With r²SCAN, we obtain for Ni2PdZn8 (C2/m) (remark: metallic, and in good metals electrons carry most of the heat) a B/G ratio of 2.77, a P-wave velocity V<sub>P</sub> of 4.73 km s⁻¹, a transverse speed of sound of 2.34 km s⁻¹, a mean sound speed of 2.62 km s⁻¹, a Debye temperature θ<sub>D</sub> of 332 K and a minimum lattice thermal conductivity of 0.95 W m-1 K-1.
Calculations on Pd6Ag2P (Fm-3m) with r²SCAN (remark: metallic, and in good metals electrons carry most of the heat) yield a B/G ratio of 5.41, a P-wave velocity V<sub>P</sub> of 4.26 km s⁻¹, a transverse speed of sound of 1.64 km s⁻¹, a mean sound speed of 1.86 km s⁻¹, a Debye temperature θ<sub>D</sub> of 220 K and a minimum lattice thermal conductivity of 0.66 W m-1 K-1.
With r²SCAN, we obtain for intermetallic Mg<sub>6</sub>Ni (P-1) (remark: metallic, and in good metals electrons carry most of the heat) a B/G ratio of 1.57, a P-wave velocity V<sub>P</sub> of 5.89 km s⁻¹, a transverse speed of sound of 3.46 km s⁻¹, a mean sound speed of 3.83 km s⁻¹, a Debye temperature θ<sub>D</sub> of 423 K and a minimum lattice thermal conductivity of 0.98 W m-1 K-1.
With r²SCAN, we obtain for Ca2LaSiN (P4/mmm) (remark: metallic, and in good metals electrons carry most of the heat) a B/G ratio of 1.28, a P-wave velocity V<sub>P</sub> of 6.19 km s⁻¹, a transverse speed of sound of 3.83 km s⁻¹, a mean sound speed of 4.23 km s⁻¹, a Debye temperature θ<sub>D</sub> of 442 K and a minimum lattice thermal conductivity of 0.95 W m-1 K-1.
With r²SCAN, we obtain for SnP<sub>2</sub>N<sub>4</sub> (Cmm2) a B/G ratio of 1.13, a P-wave velocity V<sub>P</sub> of 6.50 km s⁻¹, a transverse speed of sound of 4.14 km s⁻¹, a mean sound speed of 4.55 km s⁻¹, a Debye temperature θ<sub>D</sub> of 567 K and a minimum lattice thermal conductivity of 1.4 W m-1 K-1.
With r²SCAN, we obtain for FeRh4ZnIn2 (P4/mmm) (remark: metallic, and in good metals electrons carry most of the heat) a B/G ratio of 2.38, a P-wave velocity V<sub>P</sub> of 5.25 km s⁻¹, a transverse speed of sound of 2.73 km s⁻¹, a mean sound speed of 3.05 km s⁻¹, a Debye temperature θ<sub>D</sub> of 369 K and a minimum lattice thermal conductivity of 0.98 W m-1 K-1.
Calculations on yttrium platinum boride (YPtB<sub>4</sub>) (I4/mmm) with r²SCAN (remark: metallic, and in good metals electrons carry most of the heat) yield a B/G ratio of 1.62, a P-wave velocity V<sub>P</sub> of 6.80 km s⁻¹, a transverse speed of sound of 3.96 km s⁻¹, a mean sound speed of 4.39 km s⁻¹, a Debye temperature θ<sub>D</sub> of 586 K and a minimum lattice thermal conductivity of 1.6 W m-1 K-1.
With r²SCAN, we obtain for Ca3PtZn8 (R-3m) (remark: metallic, and in good metals electrons carry most of the heat) a B/G ratio of 1.94, a P-wave velocity V<sub>P</sub> of 4.37 km s⁻¹, a transverse speed of sound of 2.42 km s⁻¹, a mean sound speed of 2.70 km s⁻¹, a Debye temperature θ<sub>D</sub> of 306 K and a minimum lattice thermal conductivity of 0.75 W m-1 K-1.
With r²SCAN, we obtain for intermetallic CaAu<sub>2</sub>Zn<sub>2</sub>In (P-3m1) (remark: metallic, and in good metals electrons carry most of the heat) a B/G ratio of 2.38, a P-wave velocity V<sub>P</sub> of 3.40 km s⁻¹, a transverse speed of sound of 1.77 km s⁻¹, a mean sound speed of 1.98 km s⁻¹, a Debye temperature θ<sub>D</sub> of 217 K and a minimum lattice thermal conductivity of 0.52 W m-1 K-1.
With r²SCAN, we obtain for niobium chromium silicide (Nb<sub>4</sub>Cr<sub>2</sub>Si<sub>5</sub>) (Ibam) (remark: metallic, and in good metals electrons carry most of the heat) a B/G ratio of 1.47, a P-wave velocity V<sub>P</sub> of 7.17 km s⁻¹, a transverse speed of sound of 4.28 km s⁻¹, a mean sound speed of 4.74 km s⁻¹, a Debye temperature θ<sub>D</sub> of 579 K and a minimum lattice thermal conductivity of 1.5 W m-1 K-1.
As measured, RuSb (Pnma) has a Debye temperature of 212 K (calorimetric). Calculations on ruthenium antimonide (RuSb) (Pnma) with r²SCAN (remark: metallic, and in good metals electrons carry most of the heat) yield a B/G ratio of 2.65, a P-wave velocity V<sub>P</sub> of 4.88 km s⁻¹, a transverse speed of sound of 2.45 km s⁻¹, a mean sound speed of 2.74 km s⁻¹, a Debye temperature θ<sub>D</sub> of 309 K and a minimum lattice thermal conductivity of 0.78 W m-1 K-1.
Calculations on intermetallic Sc<sub>4</sub>Zn<sub>2</sub>In<sub>5</sub> (P2/m) with r²SCAN (remark: metallic, and in good metals electrons carry most of the heat) yield a B/G ratio of 1.98, a P-wave velocity V<sub>P</sub> of 4.37 km s⁻¹, a transverse speed of sound of 2.40 km s⁻¹, a mean sound speed of 2.67 km s⁻¹, a Debye temperature θ<sub>D</sub> of 287 K and a minimum lattice thermal conductivity of 0.66 W m-1 K-1.
With r²SCAN, we obtain for intermetallic LaNi<sub>2</sub>Zn<sub>3</sub> (P6/mmm) (remark: metallic, and in good metals electrons carry most of the heat) a B/G ratio of 2.60, a P-wave velocity V<sub>P</sub> of 4.54 km s⁻¹, a transverse speed of sound of 2.29 km s⁻¹, a mean sound speed of 2.56 km s⁻¹, a Debye temperature θ<sub>D</sub> of 302 K and a minimum lattice thermal conductivity of 0.79 W m-1 K-1.
With r²SCAN, we obtain for Mn2Zn (I4/mmm) (remark: metallic, and in good metals electrons carry most of the heat) a B/G ratio of 1.65, a P-wave velocity V<sub>P</sub> of 4.68 km s⁻¹, a transverse speed of sound of 2.71 km s⁻¹, a mean sound speed of 3.01 km s⁻¹, a Debye temperature θ<sub>D</sub> of 369 K and a minimum lattice thermal conductivity of 0.96 W m-1 K-1.